Computed values

orthorhombic V6CrMn (Amm2, No. 38) by r2SCAN meta-GGA => E_hull 30 meV per atom, atomisation energy per atom 4.37 eV/atom, N(EF) 0.87 per eV per atom, γ_band 16.48 mJ/(mol K²), crystal density 6.61 g/cm³
Nb2OsB2 (P4/mnc) by r2SCAN meta-GGA => E_hull 24 meV per atom, atomisation energy per atom 7.34 eV/atom, N(EF) 0.45 per eV per atom, γ_band 5.35 mJ/(mol K²), crystal density 11.06 g/cm³, formation energy with SOC -0.669 eV/atom
rhombohedral Eu3UO6 (R-3, No. 148) by r2SCAN meta-GGA => E_hull 0.0 meV per atom, atomisation energy per atom 6.38 eV/atom, N(EF) 1.14 per eV per atom, γ_band 26.8 mJ/(mol K²), crystal density 7.82 g/cm³, formation energy with SOC -3.498 eV/atom
orthorhombic NiPt (Pmmm, No. 47) by r2SCAN meta-GGA => E_hull 63 meV per atom, atomisation energy per atom 5.24 eV/atom, N(EF) 1.09 per eV per atom, γ_band 5.16 mJ/(mol K²), crystal density 15.94 g/cm³, formation energy with SOC -0.063 eV/atom; vs observed: NiPt (P4/mmm): formation enthalpy = -19 kJ/mol (298 K, calorimetry); Pt0.5Ni0.5 (alloy, disordered fcc, Fm-3m): Sommerfeld coefficient = 12.81 mJ/(mol K²) (polycrystal, disordered, low-temperature specific heat)
rhombohedral Na4Bi3MnS8 (R-3m, No. 166) by r2SCAN meta-GGA => E_hull 48 meV per atom, atomisation energy per atom 3.27 eV/atom, N(EF) 0.23 per eV per atom, γ_band 8.8 mJ/(mol K²), crystal density 4.71 g/cm³, formation energy with SOC -0.829 eV/atom
monoclinic Cu3Nb(PO4)4 (Pm, No. 6) by r2SCAN meta-GGA => E_hull 79 meV per atom, atomisation energy per atom 5.17 eV/atom, N(EF) 0.07 per eV per atom, γ_band 4.1 mJ/(mol K²), crystal density 3.94 g/cm³
tetragonal TiTaPt2 (P4/mmm, No. 123) by r2SCAN meta-GGA => E_hull 12 meV per atom, atomisation energy per atom 6.84 eV/atom, N(EF) 0.55 per eV per atom, γ_band 5.20 mJ/(mol K²), crystal density 16.31 g/cm³, formation energy with SOC -0.831 eV/atom
FrPtTl (C2/m) by r2SCAN meta-GGA => E_hull 30 meV per atom, N(EF) 0.48 per eV per atom, γ_band 3.39 mJ/(mol K²), crystal density 9.96 g/cm³, formation energy with SOC -0.159 eV/atom
YPd2Sn (P63/mmc) by r2SCAN meta-GGA => E_hull 0.0 meV per atom, atomisation energy per atom 4.81 eV/atom, N(EF) 0.45 per eV per atom, γ_band 4.28 mJ/(mol K²), crystal density 8.67 g/cm³, formation energy with SOC -0.910 eV/atom
cubic Ag4MnCl6F (F-43m, No. 216) by r²SCAN+U+rVV10 => E_hull 193 meV per atom, N(EF) 0.38 per eV per atom, γ_band 10.7 mJ/(mol K²), crystal density 3.74 g/cm³
orthorhombic SrAuGa2Ge (Imm2, No. 44) by r2SCAN meta-GGA => E_hull 25 meV per atom, atomisation energy per atom 3.48 eV/atom, N(EF) 0.32 per eV per atom, γ_band 3.75 mJ/(mol K²), crystal density 7.70 g/cm³, formation energy with SOC -0.542 eV/atom
orthorhombic SrNi4P2 (Cmmm, No. 65) by r2SCAN meta-GGA => E_hull 72 meV per atom, atomisation energy per atom 4.52 eV/atom, N(EF) 0.80 per eV per atom, γ_band 13.23 mJ/(mol K²), crystal density 6.11 g/cm³
monoclinic Sr8Pt2Au (C2/m, No. 12) by r2SCAN meta-GGA => E_hull 34 meV per atom, atomisation energy per atom 3.19 eV/atom, N(EF) 0.63 per eV per atom, γ_band 16.3 mJ/(mol K²), crystal density 4.75 g/cm³, formation energy with SOC -0.519 eV/atom
orthorhombic YNi6Pd6 (Immm, No. 71) by r2SCAN meta-GGA => E_hull 44 meV per atom, atomisation energy per atom 4.59 eV/atom, N(EF) 1.12 per eV per atom, γ_band 34.2 mJ/(mol K²), crystal density 9.99 g/cm³
tetragonal CaMo2Ge2C (P4/mmm, No. 123) by r2SCAN meta-GGA => E_hull 79 meV per atom, atomisation energy per atom 5.07 eV/atom, N(EF) 0.44 per eV per atom, γ_band 6.18 mJ/(mol K²), crystal density 6.49 g/cm³
orthorhombic BaAg2Au3 (Cmcm, No. 63) by r2SCAN meta-GGA => E_hull 39 meV per atom, atomisation energy per atom 3.41 eV/atom, N(EF) 0.34 per eV per atom, γ_band 4.74 mJ/(mol K²), crystal density 11.01 g/cm³, formation energy with SOC -0.393 eV/atom
orthorhombic La2RuN3 (Immm, No. 71) by r2SCAN meta-GGA => E_hull 0.0 meV per atom, atomisation energy per atom 5.86 eV/atom, N(EF) 0.03 per eV per atom, γ_band 0.42 mJ/(mol K²), crystal density 7.49 g/cm³
tetragonal GdScGeH (I4/mmm, No. 139) by r2SCAN meta-GGA => E_hull 83 meV per atom, atomisation energy per atom 4.35 eV/atom, N(EF) 0.31 per eV per atom, γ_band 2.92 mJ/(mol K²), crystal density 6.42 g/cm³
orthorhombic Rh2TaSi (Cmcm, No. 63) by r2SCAN meta-GGA => E_hull 44 meV per atom, atomisation energy per atom 6.65 eV/atom, N(EF) 0.35 per eV per atom, γ_band 3.32 mJ/(mol K²), crystal density 11.96 g/cm³, formation energy with SOC -0.769 eV/atom
tetragonal Ir8Cu (I4/mmm, No. 139) by r2SCAN meta-GGA => E_hull 78 meV per atom, atomisation energy per atom 6.69 eV/atom, N(EF) 0.98 per eV per atom, γ_band 20.79 mJ/(mol K²), crystal density 21.07 g/cm³, formation energy with SOC 0.067 eV/atom
orthorhombic U3Fe2Si7 (Cmmm, No. 65) by r2SCAN meta-GGA => E_hull 0.0 meV per atom, atomisation energy per atom 5.30 eV/atom, N(EF) 0.40 per eV per atom, γ_band 11.4 mJ/(mol K²), crystal density 8.60 g/cm³, formation energy with SOC -0.441 eV/atom; vs observed: density = 8.6 g/cm³ (X-ray density, X-ray diffraction)
Sc6SbSe5 (C2/m) by r2SCAN meta-GGA => E_hull 41 meV per atom, atomisation energy per atom 4.96 eV/atom, N(EF) 0.55 per eV per atom, γ_band 15.6 mJ/(mol K²), crystal density 5.13 g/cm³, formation energy with SOC -1.679 eV/atom
MgNbPd2 (P4/mmm) by r2SCAN meta-GGA => E_hull 40 meV per atom, atomisation energy per atom 4.57 eV/atom, N(EF) 0.45 per eV per atom, γ_band 4.28 mJ/(mol K²), crystal density 8.66 g/cm³
monoclinic NiPd4Pt (C2/m, No. 12) by r2SCAN meta-GGA => E_hull 19 meV per atom, atomisation energy per atom 4.49 eV/atom, N(EF) 1.01 per eV per atom, γ_band 14.22 mJ/(mol K²), crystal density 12.98 g/cm³, formation energy with SOC -0.028 eV/atom
tetragonal Ba3ZrNb5O12 (P4/nmm, No. 129) by r2SCAN meta-GGA => E_hull 4 meV per atom, atomisation energy per atom 6.72 eV/atom, N(EF) 0.12 per eV per atom, γ_band 6.1 mJ/(mol K²), crystal density 6.69 g/cm³
tetragonal Ir5Ge7 (I4mm, No. 107) by r2SCAN meta-GGA => E_hull 67 meV per atom, atomisation energy per atom 5.50 eV/atom, N(EF) 0.44 per eV per atom, γ_band 12.6 mJ/(mol K²), crystal density 12.34 g/cm³, formation energy with SOC -0.249 eV/atom
monoclinic Zr4Ta2Ge3C3 (C2/c, No. 15) by r2SCAN meta-GGA => E_hull 45 meV per atom, atomisation energy per atom 6.90 eV/atom, N(EF) 0.39 per eV per atom, γ_band 11.0 mJ/(mol K²), crystal density 8.69 g/cm³, formation energy with SOC -0.809 eV/atom
monoclinic Pr2BC (C2/m, No. 12) by r²SCAN+rVV10 => E_hull 0.0 meV per atom, N(EF) 0.60 per eV per atom, γ_band 5.64 mJ/(mol K²), crystal density 5.64 g/cm³
orthorhombic BaPd5As3 (Cmcm, No. 63) by r2SCAN meta-GGA => E_hull 0.0 meV per atom, atomisation energy per atom 4.14 eV/atom, N(EF) 0.39 per eV per atom, γ_band 8.19 mJ/(mol K²), crystal density 8.69 g/cm³
orthorhombic Co3Cu2Ga8 (Cmmm, No. 65) by r2SCAN meta-GGA => E_hull 62 meV per atom, atomisation energy per atom 3.57 eV/atom, N(EF) 0.35 per eV per atom, γ_band 10.7 mJ/(mol K²), crystal density 7.79 g/cm³
tetragonal YTi2Ga4 (I4/mmm, No. 139) by r2SCAN meta-GGA => E_hull 24 meV per atom, atomisation energy per atom 4.16 eV/atom, N(EF) 0.51 per eV per atom, γ_band 8.47 mJ/(mol K²), crystal density 6.22 g/cm³
trigonal V2CSe2 (P-3m1, No. 164) by r²SCAN+rVV10 => E_hull 104 meV per atom, atomisation energy per atom 5.36 eV/atom, N(EF) 0.21 per eV per atom, γ_band 2.50 mJ/(mol K²), crystal density 6.06 g/cm³